LuMnO3 in Pnma
functional: r2SCAN+U
atomic volume: 11.0 Å3/atom
measured: LuMnO3 (P63cm): volume 11.96 Å³/atom (293 K, diffraction)

Ca5Cu2Au in I4/mcm
functional: DFT-r2SCAN
luminous transmittance T_lum for a 10 nm thin film: 46 %
width of the hyperbolic frequency range: 0.00 eV
average interband dielectric loss factor ε″ over the 800–2500 nm band: 37

Mg4Nb2O9 in P63/m
functional: r2SCANh
calculated band gap E_g: 5.44 eV

Sc2RhGa in Fm-3m
functional: DFT-r2SCAN
absorptive part of the interband relative permittivity at 3 eV: 13
absorptive part of the interband relative permittivity at 5 eV: 12

CsTl2NbBr8 in P2/m
functional: r2SCAN+rVV10
electron effective mass in a direction tilted 8 degrees from the perpendicular to the ab plane: 1.3 m0
electron effective mass at 8° from the a axis: 2.1 m0
electron effective mass m_e* along the b direction: 6.8 m0

I4/mmm In(101) on Fm-3m DyH2(111)
functional: r2SCAN+rVV10
separation work: 1.29 J/m²
d_min (film–substrate): 2.79 Å
contact potential difference Φ(In) − Φ(DyH2): 0.966 eV

In9Sn2Bi in P4/mmm
functional: DFT-r2SCAN
absorptive part of the interband relative permittivity at 0.5 eV: 143
absorptive part of the interband relative permittivity at 0.75 eV: 74
absorptive part of the interband relative permittivity at 1 eV: 48
absorptive part of the interband relative permittivity at 1.25 eV: 31
absorptive part of the interband relative permittivity at 1.5 eV: 23
absorptive part of the interband relative permittivity at 2 eV: 21

C2/c LuNbO4(010) on Fdd2 Sr3P4(010)
functional: r2SCAN+rVV10
separation work: 0.79 J/m²
d_min (film–substrate): 2.46 Å
interface dipole barrier: 0.67 eV

KAu(IO3)4 in C2, Au vacancy
functional: r2SCAN with HSE06 band edges
remark: further charges may be stable
zero-phonon line (ZPL) for electron capture at q = 0: 1.92 eV

C18H17FN2O in P-1
functional: DFT-HSE06
calculated band gap E_g: 3.50 eV

YFe6Zn6 in Immm
functional: DFT-r2SCAN
ρλ product along the least favorable axis: 42.9 ×10⁻¹⁶ Ω m²

K2PbMo2O8 in R-3m
functional: DFT-r2SCAN
calculated E_g^dir: 3.694 eV

Na3La9O3(BO3)8 in P-62m
functional: DFT-r2SCAN
calculated density: 5.11 g/cm³
energy relative to competing phases: -8 meV/atom
energy of cohesion: 6.73 eV/atom

LaYAuSi3 in Fmmm
functional: DFT-r2SCAN
total DOS at the Fermi energy calculated with SOC: 0.34 per eV per atom

Rb2Cu2TiS4 in P42/mcm
functional: revPBE
calculated smallest direct gap: 1.91 eV

RbKZn2BiAs in P3m1
functional: r2SCAN+rVV10
Rb-site V_zz: -3.22 ×10²¹ V/m²
η_Q(Rb): 0.00
absolute value of eQV_zz/h at the rubidium nucleus: 10.4 MHz
highest NQR transition frequency for Rb: 5.20 MHz
K-site V_zz: -0.72 ×10²¹ V/m²
η_Q(K): 0.00

HfSnO4 in Cmmm, free carriers (electrons)
functional: r2SCAN with spin–orbit coupling
thermopower at 300 K for a doping level of 1e+18 cm⁻³: -364 uV/K
thermopower at 300 K for a doping level of 1e+19 cm⁻³: -178 uV/K
thermopower at 300 K for a doping level of 1e+20 cm⁻³: -52 uV/K

LuGa2 in Imma
functional: DFT-r2SCAN
reflectance trough wavelength: 620 nm
reflectance at the dip: 49 %

K4Sr2SiP4 in Cc
functional: r2SCAN+rVV10 shifted to the HSE06 gap
n(589 nm) at 29° from c: 2.76
refractive index at 589 nm in a direction 32° from the a axis: 2.79
refractive index for 589 nm light polarised parallel to the b-axis: 2.84

Bi(0001)/zinc blende-structured SiC(110) interface
functional: r2SCAN+rVV10
remark: this method failed its lab check
ideal work of separation (W_sep): 1.11 J/m²
effective work of adhesion min(W_sep, 2γ_metal): 0.62 J/m²
wetting angle: 0 deg

BaCeN2 in P63/mmc
functional: DFT-r2SCAN
distance to the convex hull: 0.0 meV/atom
energy of cohesion: 5.17 eV/atom
calculated density: 6.88 g/cm³

strontium hexafluorozirconate in Cmme, Li_Sr defect, Δμ at the growth limit of lowest defect ΔH_f
functional: r2SCAN with HSE06 band edges
defect formation energy ΔH_D,q (q = +1, E_F = E_V): 1.77 eV
defect formation energy ΔH_D,q (q = 0, E_F = E_V): 2.56 eV
defect formation energy ΔH_D,q (q = -1, E_F = E_V): 3.54 eV

P63mc BeO(10-10) on Fm-3m MgO(100)
functional: r2SCAN+rVV10
separation work: 0.757 J/m²
d_min (film–substrate): 1.69 Å
interface dipole barrier: 0.999 eV

Ta(110)/1L WSi2N4 junction
functional: r2SCAN+rVV10
rigid work of separation: 0.360 J/m²
interfacial separation d_int: 3.66 Å
WF of the contact: 4.95 eV
VL shift on addition of the two-dimensional layer: -0.835 eV

BaReH9 in Cmcm
functional: DFT-r2SCAN
Fröhlich coupling constant α for electrons: 5.29
electron polaron binding energy: 140 meV
Fröhlich coupling constant α for holes: 4.72
E_b (hole polaron): 124 meV
average LO phonon energy: 24 meV

La2MgIn8 in P4/mmm
functional: DFT-r2SCAN
ρλ product along the least favorable axis: 16.7 ×10⁻¹⁶ Ω m²

HgZnS2 in R3m
functional: DFT-HSE06
atomic volume: 22.9 Å3/atom

BaRuTaO6 in P312
functional: DFT-r2SCAN
atomic volume: 15.4 Å3/atom

beta-OsP4 in P-1
functional: DFT-r2SCAN
single-axis rms displacement u_rms (Os, 0 K): 0.025 Å
single-axis rms displacement u_rms (P, 0 K): 0.041 Å

Y2Ni3RuSi4 in P-4m2
functional: DFT-r2SCAN
Y 4d orbital occupancy per atom: 2.2
E_F-referenced center of mass of the occupied Y 4d partial DOS: -2.99 eV
Ni 3d orbital occupancy per atom: 8.9
E_F-referenced center of mass of the occupied Ni 3d partial DOS: -2.52 eV
Ru 4d orbital occupancy per atom: 7.5
E_F-referenced center of mass of the occupied Ru 4d partial DOS: -2.79 eV

CdZnTe2(001) [P-4m2] [zincblende (100)] with a K2HgO2(001) [I4/mmm] overlayer
functional: r2SCAN+rVV10 with HSE06 band edges
valence band offset E_v(K2HgO2) − E_v(CdZnTe2): -0.91 eV
conduction band offset E_c(K2HgO2) − E_c(CdZnTe2): 0.85 eV

CdZnS2 in Pmc21, (010) surface, ending in CdS over Zn
functional: DFT-r2SCAN
out-of-plane displacement of outer sulfur atoms (positive away from the slab centre): 0.17 Å
out-of-plane displacement of outer cadmium atoms (positive away from the slab centre): -0.54 Å